At the r²SCAN level, Sr2Ga2Sn3 in C2/m shows a N(E_F) with SOC of 0.31 per eV per atom.

According to r2SCAN+rVV10, BaSrAs in P3m1 has a Sr NQCC (absolute value) of 12.4 MHz, a max. NQR freq. (Sr) of 2.06 MHz, an EFG V_zz (As) of 3.53 ×10²¹ V/m², an EFG asymmetry parameter η at the As site of 0.00, an As NQCC (absolute value) of 26.6 MHz and a max. NQR freq. (As) of 13.3 MHz.

In experiments on Gd2ZnTiO6 (P21/c), the band gap is 3.8 eV (powder, diffuse reflectance). According to HSE06, double perovskite Gd2ZnTiO6 has a calculated VBM–CBM gap of 4.8 eV.

According to r2SCAN+rVV10, Rb2TlPaTe4 in P2/m has a conduction-band effective mass of 9.70 m_0.

At the r2SCAN+SOC level, Mg4LaAl3 in P4/mmm shows a V/N of 24 Å³ per atom.

According to r2SCAN+rVV10 and r2SCAN, AgInGeTe4 in I-4 has an average LO phonon energy of 17 meV.

According to SCAN+rVV10, Y8SiAs4S3 in R-3m has an electronic DOS in a window of about ±0.4 eV centered on the Fermi energy of 0.223 states/eV per atom.

According to HSE06, Mn2Ti3Sn(PO4)6 in R3 has a calculated VBM–CBM gap of 1.6 eV.

According to HSE06+BSE, NaLi2SeCl in I4mm has an E_b^exc of the direct-exciton ground state of 0.709 eV, an excitation energy of the lowest-lying bright excitonic state of 2.960 eV and a refractive index at 589 nm including excitonic effects of 2.037.

According to HSE06 + spin-orbit coupling, hole-type charge carriers in hexagonal boron nitride has a thermopower at 600 K for a doping level of 1e+18 cm⁻³ of 792 μV/K, a thermopower at 600 K for a doping level of 1e+19 cm⁻³ of 594 μV/K, a thermopower at 600 K for a doping level of 1e+20 cm⁻³ of 396 μV/K and a thermopower at 600 K for a doping level of 1e+21 cm⁻³ of 196 μV/K.

According to r2SCAN + spin-orbit coupling, holes in SbPO4 in P21/m has a thermopower at 600 K for a doping level of 1e+18 cm⁻³ of 670 μV/K, a thermopower at 600 K for a doping level of 1e+19 cm⁻³ of 473 μV/K, a thermopower at 600 K for a doping level of 1e+20 cm⁻³ of 280 μV/K and a thermopower at 600 K for a doping level of 1e+21 cm⁻³ of 124 μV/K.

At the r²SCAN level, Tl2ZnPdF6 in P4/mmm shows a nearest-neighbour Zn–F distance of 1.97 Å, a nearest-neighbour Pd–F distance of 2.12 Å and a nearest-neighbour Tl–F distance of 2.94 Å.

According to r²SCAN, Na3TlO2 in Pnma has a Na phonon band center of 194 cm-1, a Tl phonon band center of 84 cm-1 and an O phonon band center of 307 cm-1.

At the r²SCAN level, MgTiNi2Bi2 in I-42d (at T = 600 K) shows a κ_L of 3.2 W/m-K, an isotope-pure lattice thermal conductivity (LTC) of 3.3 W/m-K, a lattice thermal conductivity at a grain size of 100 nm of 2.4 W/m-K, a lattice thermal diffusivity of 1.5 mm²/s, a C_V of 2.15 MJ/(m³ K) and an anharmonic phonon line width in % of frequency (heat-capacity-weighted average) of 1.7.

According to r²SCAN, SrCaAu2In4 in Amm2 has a bare Drude plasma energy of 4.36 eV, a smallest eigenvalue of the unscreened plasma frequency tensor of 3.98 eV, a position of the lowest plasmon resonance of 11.09 eV, a plasmonic figure of merit −ε′/ε″ at 633 nm of 0.06, a solar absorptance of an opaque sample of 39 % and a luminous transmittance of a 10 nm thick film of 20 %.

At the r2SCAN+rVV10 level, Mo2TeSeS2 in P3m1 (at T = 300 K) shows an ω at 50% κ_ph accumulation of 85 cm-1 and an ω at 90% κ_ph accumulation of 149 cm-1.

At the r²SCAN level, Pd4PtAu in P4/mmm shows an E_form of 0.0 eV per atom.

According to r²SCAN, BaZnGa in C2/m has a ⟨q_Bader⟩(Ba) of 1.15 e, a ⟨q_Bader⟩(Zn) of -0.49 e and a ⟨q_Bader⟩(Ga) of -0.66 e.

According to r²SCAN, rubidium pentafluoroantimonate(III) in Cmcm has an EFG V_zz (Sb) of -30.8 ×10²¹ V/m², an EFG asymmetry parameter η at the Sb site of 0.08, a Sb NQCC (absolute value) of 404 MHz and a max. NQR freq. (Sb) of 121 MHz.

According to r²SCAN, Zn4O2NF in P2_1/m has a mass density of 5.15 g/cc, a decomposition energy (negative if stable) of 30 meV per atom and a cohesion energy of 3.45 eV per atom.

According to r²SCAN, the (120) surface of MgAl2SiN4 in Pmn21 has a γ_surf of 2.2 J/m².

At the r2SCAN+U level, FeTi6GeO16 in Pmmn shows a magnetic moment per atom of 0.0 μB per atom.

At the r²SCAN level, recoil-free γ-ray resonance absorption by antimony-121 in Eu3SbO7 in Cmcm shows a δ_IS (Sb, rel. to InSb) of 7.97 mm/s, a nuclear quadrupole coupling constant of antimony of -5.76 mm/s, an EFG V_zz (Sb) of 13.1 ×10²¹ V/m² and an EFG asymmetry parameter η at the Sb site of 0.36.

According to r²SCAN, Nb3Pt4Ga2 in C2/m has a compression modulus of 227 GPa.